1. Zr2BiKO6 (R3): DSH calculated smallest direct gap 5.837 eV, median energy of the optical transitions 9.203 eV
2. benzene I (C6H6), +2.25% (010) biaxial strain: rVV10 calculated smallest direct gap 4.214 eV; vs experiment: unstrained C6H6 (Pbca): band gap 8.0 eV (upper end of the quoted range of measured gaps)
3. PbThCs2SeS3 (Pm): DFT-HSE06 calculated smallest direct gap 2.752 eV, shear modulus (Hill average) 19.68 GPa, Young's modulus (Hill average) 49.83 GPa, Poisson's ratio (Hill average) 0.266, longitudinal speed of sound in a polycrystal 3.346 km/s, transverse speed of sound in a polycrystal 1.889 km/s
4. AlMg2NO2 (Cmc21): DFT-HSE06 calculated smallest direct gap 4.346 eV
5. zirconium diselenide (P21/m): HSEsol calculated smallest direct gap 1.458 eV; vs experiment: ZrSe2 (P-3m1): smallest direct gap 1.61 eV
6. silver carbonate (P21/m), -1.5% (010) biaxial strain: DFT-HSE06 (remark: doubtful: it relaxed to a cell whose proportions differ from the given one's by over 8%) calculated smallest direct gap 2.754 eV, energy relative to the unstrained cell 1.211 meV/atom, mean in-plane stress, positive in tension -0.980 GPa
7. Zn4S3Se (P3m1): r2SCAN0+SOC calculated smallest direct gap 3.643 eV
8. silica (P21): DFT-PBEsol calculated smallest direct gap 5.596 eV; vs experiment: SiO2 (P42/mnm): optical gap 8.75 eV (single crystal, 290 K, optical absorption threshold)
9. ScInN2 (P3m1), -3% uniaxial strain along [1-100]: DFT (LDA) calculated smallest direct gap 1.544 eV
10. K2SeS (P63mc), +1.5% biaxial strain in the (0001) plane: DFT (LDA) calculated smallest direct gap 1.138 eV
11. Lu3LaO6 (R3): DSH calculated smallest direct gap 7.117 eV
12. (11-20)-oriented Al4P3As surface (P3m1), 9.7 Å thick film: DFT-HSE06 calculated smallest direct gap 2.575 eV
13. InGa2AlP4 (I-42m): DFT-HSE06 calculated smallest direct gap 2.336 eV
14. Sr2CdO3 (Immm): GW (G₀W₀@r2SCAN) calculated smallest direct gap 3.599 eV
15. BaAgAlF6 (P312), at 1.5 GPa: DSH calculated smallest direct gap 8.587 eV
16. wurtzite magnesium selenide (P63mc), -2.25% [1-100] uniaxial strain: GW (G₀W₀@PBE) calculated smallest direct gap 4.176 eV; vs experiment: unstrained MgSe (zinc blende, F-43m): band gap 4.05 eV (300 K)
17. Ca4SeTe3 (R3m): HISS calculated smallest direct gap 3.771 eV, hole mass (harmonic mean over directions) 1.574 m_e
18. PbHfZn2O6 (R3): DD-r2SCANH calculated smallest direct gap 2.937 eV
19. NaScSSe (R3m), constrained to the ScAgSSe lattice: DFT-HSE06 calculated smallest direct gap 3.381 eV
20. Lu2Si2S7 (C2/m): DFT-HSE06 calculated smallest direct gap 3.078 eV
21. C32H30O8S2 (P-1), under 1 GPa: HISS calculated smallest direct gap 1.283 eV, hole mass (harmonic mean over directions) 5.724 m_e
22. GeSiO4 (Cmmm): DFT-r2SCAN calculated smallest direct gap 3.970 eV
23. (001)-oriented SnCdGe2O6 surface (C2/c), 5.3 Å thick film: SG4 calculated smallest direct gap 2.305 eV
24. Pt2HfSe5Te (Cm): GW (G₀W₀@r2SCAN) calculated smallest direct gap 1.263 eV